Experiment gives OsP2 (Pnnm) a density of 9.531 g/cm³ (loellingite, 298 K) and a = 5.084, b = 5.874, c = 2.904 Å (single crystal, 120 K, single-crystal X-ray diffraction, on the paper's own axes).
Q: What does PBEsol give for marcasite-type OsP2 [Pnnm]?
A: The density is 9.563 g/cm³, the mean distance to the nearest neighbour is 2.275 Å, the lattice constant a is 5.099 Å, the lattice constant b is 5.895 Å, the lattice constant c is 2.913 Å and the mean distance from the Os site to its 6 nearest neighbours is 2.367 Å.

Q: What does r²SCAN+D4 give for W₃MoSe₄S₄ [P-6m2, no. 187]?
A: The mean electron effective mass is 0.44 m_e.

Q: What does PBEsol+DMFT at 600 K, paramagnetic give for La2MnTiO6 [P21/c] (double counting: following, kelvin: 600)?
A: The gap of the paramagnet by DMFT is 2.9 eV, the paramagnet's largest lasting local moment along one axis by DMFT is 4.8 μB and the largest instantaneous local moment along one axis by DMFT is 4.80 μB.

Task: estimate the PBEsol result for GaAl7P8 [Pm] (+1% uniaxial strain along [010]).
Answer: hole mass (harmonic mean over directions) 0.424 m_e, energy relative to the unstrained cell 0.782 meV/atom and uniaxial stress, positive in tension 1.222 GPa